| compound | space group | case | lab value | functional | remark | result |
|---|---|---|---|---|---|---|
| RuNi23O24 | C2/m | - | - | r²SCAN+U | - | net moment 0.04 μB per atom |
| FeNiCuF6 | P4_2nm | - | - | r²SCAN+U | - | rms displacement along one axis at 0 K (Cu) 0.042 Å; rms displacement along one axis at 0 K (Ni) 0.041 Å; rms displacement along one axis at 0 K (Fe) 0.042 Å; rms displacement along one axis at 0 K (F) 0.064 Å |
| MoGdO4Cl | C2/m | - | - | r2SCAN | - | energy above hull 0.0 meV/atom; cohesive energy 5.90 eV/atom; density 4.70 g/cm³ |
| CuRa2Ge2O7 | P-42_1m | - | - | r²SCAN+U | - | field gradient Vzz (Ge) 8.66 ×10²¹ V/m²; field gradient's asymmetry (Ge) 0.54; quadrupole coupling size (Ge) 41.0 MHz; highest NQR line (Ge) 6.67 MHz |
| BiSbTe3 | P2/m | Bi 4f7/2 XPS peak | - | HSE06 | - | binding energy from the valence band top 156.38 eV |
| Al0.0625Ga0.9375As0.1875P0.625Sb0.1875/Ge0.875Sn0.125 on GaAs(110) | - | - | - | HSE06 with spin–orbit coupling | this method failed a lab check: barrier for electrons | electron barrier from the first layer into the second -0.460 eV |
| CeLi8O6 | R-3 | - | - | r2SCAN | - | highest polar longitudinal frequency 725 cm-1 |
| RhMnAs | Pnma | - | RhMnAs (P-62m): volume 15.02 Å³/atom (diffraction) | r2SCAN | - | volume 15.1 Å³ per atom |
| SrSc3As3 | P4/mmm | - | - | r2SCAN | the magnetic order is undecided | largest atomic moment 0.08 μB; magnetisation 0.01 T; size of the spin polarisation at Fermi level 28 % |
| wurtzite BP | P63mc | - | BP (F-43m): thermal conductivity 350 W/(m K) (300 K); BP (zincblende, F-43m): thermal conductivity 4.6 W/(cm K) | PBEsol | - | lowest optical phonon at the zone centre (negative if imaginary) 209.6 cm⁻¹; mean lattice thermal conductivity at 300 K 430.7 W/(m K); lattice thermal conductivity across the c axis at 300 K 459.2 W/(m K); lattice thermal conductivity along the c axis at 300 K 373.8 W/(m K); mean lattice thermal conductivity at 300 K with a single isotope of each element 470.0 W/(m K) |
| monolayer SnS on TaS2 | - | - | - | r²SCAN+rVV10 with HSE06 band edges | this method failed a lab check: a barrier's change between two contacts, against spectra | electron barrier 1.90 eV; hole barrier 0.238 eV |
| Al5Rh4Ir | P4/m | - | - | MACE-MPA-0 (machine-learned potential) | - | shear modulus (Hill average) 105.0 GPa; Young's modulus (Hill average) 270.5 GPa; elastic constant C11 348.0 GPa; elastic constant C12 132.9 GPa; elastic constant C13 155.9 GPa; elastic constant C33 331.1 GPa |